Simulation summary

With HSE06, we obtain for La2Pa2Te7 (Imm2, no. 44) a calculated band gap of 0.0 eV. Calculations on TlEuMo2O8 (P4/nnc, no. 126) with HSE06 yield a calculated band gap of 2.8 eV. Calculations on Ti2In3 (P4/m, no. 83) with LDA yield a calculated band gap of 0.0 eV. With r2SCAN0, we obtain for KSi2P3 (C2/c, no. 15) (structure relaxed at the r²SCAN level) a calculated band gap of 2.5 eV. With HSE06, we obtain for PbSnBr4 (C2/m, no. 12) a calculated band gap of 2.7 eV. With HSE06, we obtain for Ta8Ru3Zn (P4/mmm, no. 123) (under 4 GPa pressure) a calculated band gap of 0.0 eV. Calculations on HgBiOTe (C2, no. 5) with B1WC yield a calculated band gap of 0.5 eV. Calculations on 2H-WSe2 (P63/mmc, no. 194) with DD-r2SCANH with spin-orbit coupling yield a calculated band gap of 1.4 eV. Experiment gives WSe2 (P63/mmc) a band gap of 1.2 eV (2H). With r2SCAN+rVV10, we obtain for K3TlCl4 (I4/mmm, no. 139) a calculated band gap of 3.9 eV. Calculations on Rb2NaNpS4 (P2/m, no. 10) with HSE06 yield a calculated band gap of 1.6 eV. Calculations on ZnTe (P-3m1, no. 164) with HSE06+D3(BJ) yield a calculated band gap of 1.7 eV. Experiment gives ZnTe (cubic, F-43m) a band gap of 2.26 eV (300 K). With HSE06, we obtain for MnZr4(PO4)6 (R-3, no. 148) a calculated band gap of 5.7 eV. Calculations on GaHf4N3 (P63/mmc) with HSE06 yield a calculated band gap of 0.0 eV. With r²SCAN, we obtain for Ba2Ni4Zn3Ga (P-4m2, no. 115) (cell parameters taken from Ba2Au4Zn3Ga) a calculated band gap of 0.0 eV. Calculations on NaPTeO5 (P-1, no. 2) with GW (G0W0 from r2SCAN) yield a calculated band gap of 6.2 eV. When it is measured, the band gap is 3.83 eV (powder, 298 K, UV-vis-NIR diffuse reflectance). Calculations on SrMn2Co2Al2Ge2 (P4mm, no. 99) with r²SCAN yield a calculated band gap of 0.0 eV. Calculations on SiTe2 (P21/c, no. 14) with HSE06+D3(BJ) yield a calculated band gap of 1.4 eV. With r²SCAN, we obtain for YZrFe4 (F-43m) a calculated band gap of 0.0 eV. With HSE06, we obtain for Ta3NbCr2 (P4/mmm, no. 123) a calculated band gap of 0.0 eV. With r²SCAN, we obtain for CuAgZn6 (P-6m2) a calculated band gap of 0.0 eV. With HSE06, we obtain for C14H21NO4 (P-1, no. 2) a calculated band gap of 3.6 eV. Calculations on Ni3PtS4 (Fmmm, no. 69) with TASK yield a calculated band gap of 0.0 eV. Calculations on AuZnAs (P-42m, no. 111) with PBEsol yield a calculated band gap of 0.0 eV. Calculations on the CaRuSn (100) surface (P4/nmm, no. 129) (11.3 Å thin film) with r²SCAN yield a calculated band gap of 0.0 eV. Calculations on CaSnF6 (R-3, no. 148) with HSE06 yield a calculated band gap of 8.2 eV. With HSE06, we obtain for RbInPu2Br8 (P2/m, no. 10) a calculated band gap of 2.6 eV. With HSE06, we obtain for Sc4Au3In (R-3m, no. 166) (under 4.5 GPa pressure) a calculated band gap of 0.0 eV. Calculations on NaFeS2 (C2/m) with HSE06 yield a calculated band gap of 2.5 eV. Calculations on spinel ZnIn2O4 (Fd-3m, no. 227) with HSE06 yield a calculated band gap of 3.0 eV. Calculations on H12B3P2N (Amm2, no. 38) with HSE06 yield a calculated band gap of 6.1 eV. With HISS, we obtain for ErBiW2O9 (Pnma) (on the r2SCAN structure) (remark: 4f levels left out) a calculated band gap of 4.8 eV. With HSE06, we obtain for VWS2Se2 (Cm, no. 8) a calculated band gap of 0.0 eV.